HSE06 with spin-orbit coupling gives HfSb2Se5 (P-3m1, trigonal) a calculated band gap of 0.39 eV.
DFT-r2SCAN gives VCrB4 (R3m, rhombohedral) a calculated band gap of 0.00 eV.
DFT-PBE gives CuGaHfTiO6 (R3) (on the lattice of CuAlHfTiO6) a calculated band gap of 1.08 eV.
DFT-HSE06 gives LiBeSb (P6_3mc, hexagonal) a calculated band gap of 1.33 eV.
DFT-HSE06 predicts that GaHfTaO6 (P312, trigonal) has a calculated band gap of 5.10 eV.
HSEsol gives PbBe2P2 (P-3m1, trigonal) a calculated band gap of 0.00 eV.
Experiment gives CdAl2S4 (I-4) a band gap of 3.82 eV (single crystal, 295 K, transmittance and reflectance). r2SCANh gives defect chalcopyrite CdAl2S4 (I-4) a calculated band gap of 3.98 eV.
DFT-r2SCAN gives Ti2PH2 (P-3m1, trigonal) a calculated band gap of 0.00 eV.
In the lab, In0.75Al0.25P (alloy, P63mc) shows a band gap of 2.05 eV (nanostructure, 300 K, cathodoluminescence). DFT-HSE06 gives ordered In0.75Al0.25P (P3m1, trigonal) a calculated band gap of 1.98 eV.
vdW-DF2 gives Nb2CN (P3m1, trigonal) a calculated band gap of 0.00 eV.
DFT-PBE gives a SrBiO2I(100) slab (Cmcm, orthorhombic) (8.8 Å film) a calculated band gap of 0.89 eV.
AM05 gives beta1-Cu3Al (Fm-3m, cubic) (+2.4% biaxial strain in the (001) plane, other dimensions held) a calculated band gap of 0.00 eV.
DFT-r2SCAN predicts that TaMoN2 (P3m1, trigonal) (-1% uniaxial strain along [0001]) has a calculated band gap of 0.00 eV.
HSE06@PBE predicts that the (010) surface of MgCd2S3 (Imm2) (12.2 Å film) has a calculated band gap of 2.94 eV.
DFT-HSE06 predicts that CsAgTe (P4/nmm) has a calculated band gap of 1.80 eV.
DFT-HSE06 predicts that YbMg4S5 (R-3m, rhombohedral) has a calculated band gap of 1.94 eV.
DFT-HSE06 gives K5PdSbH2 (P4/mmm, tetragonal) a calculated band gap of 0.69 eV.
RPBE predicts that AlB2-type zirconium boride (P6/mmm, hexagonal) (at 2.5 GPa) has a calculated band gap of 0.00 eV.
DFT-HSE06 gives Ba3SbN (R3m, rhombohedral) a calculated band gap of 0.94 eV.
SCAN gives YLuTa2O8 (P2, monoclinic) a calculated band gap of 4.50 eV.
DFT-HSE06 predicts that InAl2N3 (P3m1, trigonal) has a calculated band gap of 2.32 eV.
Experiment gives RbGeCl3 (P21/m) an optical gap of 3.9 eV (powder, UV-visible absorption edge). DFT-HSE06 gives rubidium germanium trichloride (RbGeCl3) (R3c, rhombohedral) a calculated band gap of 3.87 eV.
As measured, C (diamond, Fd-3m) has a band gap of 5.45 eV (undoped). RPBE predicts that diamond (carbon) (+1.6% uniaxial strain along [001], other dimensions held) has a calculated band gap of 3.85 eV.
Experimentally, CsF (NaCl structure, Fm-3m) at ambient pressure has a band gap of 9.8 eV. HSE06@PBE gives NaCl-type caesium fluoride (at 3 GPa) a calculated band gap of 7.50 eV.
HSE06@PBE gives Mg5HgTe6 (P3m1, trigonal) (on the lattice of Cd5HgTe6) a calculated band gap of 1.67 eV.
r2SCAN+rVV10 predicts that disodium peroxide (Na2O2) (Cmce, orthorhombic) has a calculated band gap of 3.11 eV.
As measured, SrTe (Fm-3m) at ambient pressure has a smallest direct gap of 3.6 eV (optical spectroscopy). GW (G₀W₀@PBE) predicts that rocksalt strontium monotelluride (at 1 GPa) has a calculated band gap of 2.66 eV.
PBE0 predicts that Ca3NSb (Pm-3m) has a calculated band gap of 1.82 eV.
DFT-r2SCAN predicts that barium diazenide (BaN2) (Immm, orthorhombic) has a calculated band gap of 0.06 eV.
r2SCAN+U predicts that Rb3NiO2(O2)2 (P-1) has a calculated band gap of 0.73 eV.
DFT-HSE06 gives CaAl2ThO6 (Imm2) a calculated band gap of 6.25 eV.
DFT-r2SCAN predicts that KEuNb2O6 (Imm2, orthorhombic) has a calculated band gap of 0.00 eV.